First-principles data

TiSi2C3 (space group P3m1), Zr atom occupying a Ti lattice site, substituted fraction x = 1/9 / GGA-PBEsol / energy of substitution 0.59 eV
Ta2GaC MAX phase (space group P63/mmc) / r²SCAN / plasma frequency 5.0 eV / rms electron speed at EF 0.59 ×10⁶ m/s / density of states at the Fermi level for both spins 0.39 per eV per atom / electron–phonon coupling constant λ 0.44 / transport electron-phonon coupling constant 0.46 / λtr-weighted median phonon energy 17 meV
SnCuNi2 (space group I4/mmm), (001) biaxial strain, ε = -1% / r²SCAN / cell volume per atom 12.9 A^3/atom [experiment: unstrained SnCuNi2 (Fm-3m): volume = 13.05 Å³/atom (diffraction)]
Sc3RuGa3Ge2 (space group P-62m) / SevenNet-0 (machine-learned potential) / formation energy per atom -0.72 eV atom⁻¹
RuBaO4F (space group P-1) / r²SCAN / energy above the ground-state hull 71 meV atom⁻¹ / cohesive energy per atom 4.84 eV atom⁻¹ / density 4.60 g/cm^3
P42/nmc HfO2(001) on P4mm BaTiO3(100) / r2SCAN+rVV10 / work of separation (WoS) 1.60 J/m^2 / d_min (film–substrate) 1.92 Å / interface dipole Δ 0.717 eV
AlScCu2O4 (space group P-3m1) / r²SCAN / C11 240 GPa / C12 83.4 GPa / C13 105 GPa / C33 487 GPa / C44 28.8 GPa / C14 -3.7 GPa
U2TlRb3Te6 (space group C2/m) / r2SCAN+rVV10 / hole mass 6° off the c-axis 1.6 m_e / m*h,b 1.9 m_e / hole effective mass at 6 degrees from the direction perpendicular to the bc plane 13 m_e
AlP1−xNx (x = 0.077) (space group F-43m), random mixed crystal / r²SCAN / average Al–P bond length 2.37 Å / average Al–N bond length 2.00 Å
Cu3Mn (space group Pm-3m) / r²SCAN / lightness (L*) 77 / CIELAB a* -2 / b* -9 / metric chroma C*ab 9
Ni2Sc2O7 (space group Fd-3m), (100) surface, ending in half a plane of Ni2Sc2 over O, from the bulk band edges / r2SCAN+U / E_vac − E_CBM 6.22 eV
Ba2Cu7(AsO4)6 (space group P-1) / r2SCAN shifted to the HSE06 gap / long-wavelength index of refraction 1.85 / ε_inf 3.43 / RI at 589 nm 1.89 / Δn (long-wavelength limit) 0.090 / birefringence value (Δn) at λ = 589 nm 0.107 / constringence 26
Ga2Zn2Pd2Mg (space group R-3m) / r²SCAN / cell volume per atom 15.7 A^3/atom
Hg4CdZnSe2Te4 (space group C2) / LDA (remark: doubtful: it includes the strain energy of another functional's geometry) / formation energy per atom -0.14 eV atom⁻¹
Mn4YS8 (space group R-3m) / r2SCAN with spin–orbit coupling / MAE per unit volume 0.079 MJ/m³ / E_MCA 0.033 meV per magnetic atom / μ₀H_K 0.91 T / κ (magnetic hardness) 1.46 / upper limit of the energy product 9 kJ/m³ / spin-only magnetisation 0.22 T
In2Rh4La3 (space group C2/m) / r²SCAN / volume-normalized absorption cross section of a small nanosphere in water (400–700 nm) 15 μm²/μm³ / volume-normalized absorption cross section of a small nanosphere in water (700–1350 nm) 5.6 μm²/μm³
NbRu5Si4 (space group P4/mmm) / r²SCAN / Nb 4d orbital occupancy per atom 4.0 / barycentre of the filled part of the Nb 4d band referenced to the Fermi energy -2.31 eV / Ru 4d orbital occupancy per atom 7.5 / barycentre of the filled part of the Ru 4d band referenced to the Fermi energy -3.06 eV / Si 3p orbital occupancy per atom 2.5 / barycentre of the filled part of the Si 3p band referenced to the Fermi energy -5.12 eV
Zn12InAl6 (space group R-3m) / r²SCAN / reflectance at 450 nm 85 % / reflectance at 550 nm 85 % / reflectance at 633 nm 85 % / reflectance at 650 nm 84 %
Co3Al3Si (space group R-3m), Ga substituting for Si, 1 in 4 / r²SCAN (remark: doubtful) / energy of substitution 0.31 eV
PtPd5Mn2 (space group Pbam) / r²SCAN / first-neighbor distance r(Mn–Pd) 2.75 Å / first-neighbor distance r(Mn–Pt) 2.75 Å / first-neighbor distance r(Pd–Pt) 2.76 Å
Cu3Se2 (space group P-42_1m) / r²SCAN / density 6.68 g/cm^3 / energy above the convex hull of competing phases -29 meV atom⁻¹ / cohesive energy per atom 3.54 eV atom⁻¹ / DOS(EF) 0.77 per eV per atom [experiment: density = 6.604 g/cm³ (umangite, tetragonal, 298 K, natural mineral)]
B1 beryllium oxide / r2SCANh / calculated Eg^dir 10.65 eV [experiment: BeO (P63mc): band gap = 10.5 eV]
CuAlS2 (110) on ZnGeP2 (110) / r2SCAN+rVV10 / interfacial separation energy per unit area 1.68 J/m^2 / closest approach of atoms across the junction 2.23 Å / interface dipole Δ 0.03 eV
SrRh4Si3 (space group P4/mmm) / r²SCAN / reflectance at 450 nm 48 % / reflectance at 550 nm 52 % / reflectance at 633 nm 54 % / reflectance at 650 nm 53 %
Y10Ge5Sb (space group Amm2), interstitial N / r²SCAN / binding energy of an extra nitrogen atom to the host lattice 3.62 eV / excess volume of the cell with one added N atom over the pristine cell -4.5 Å³
IrCuMo4WTa (space group Pmm2) / GGA-PBEsol / cell volume per atom 15.1 A^3/atom
La2(CN2)3 (space group C2/m) / r²SCAN / shear modulus G 30 GPa / Young's modulus (Y) 80 GPa
GaBeHgCuTe4(110) surface (space group I-4) / r2SCAN+rVV10 / E_surf 0.44 J/m^2
Al8SbAs7 (space group F-43m), electron carriers / PBEsol on HSE06 bands / high-energy cut-off of the phonon spectrum 48 meV
Ir4S3OCl4 (space group P3m1) / r2SCAN+D3(BJ) / hole conductivity effective mass (directional harmonic mean) 1.576 m_e / highest Gamma-point phonon wavenumber of the calculated cell 506.9 cm^-1
Sr4Bi2O (space group I4mm), Na on Sr's site / a hydrogen-like model (on r2SCAN+rVV10's band mass) (remark: a hydrogen-like estimate) / EA − EV 0.01 eV / depth of the deepest CTL from the closest band edge 0.01 eV
PtLiK3O4 (space group C2/c) / r²SCAN / net spin moment 0.00 μB/atom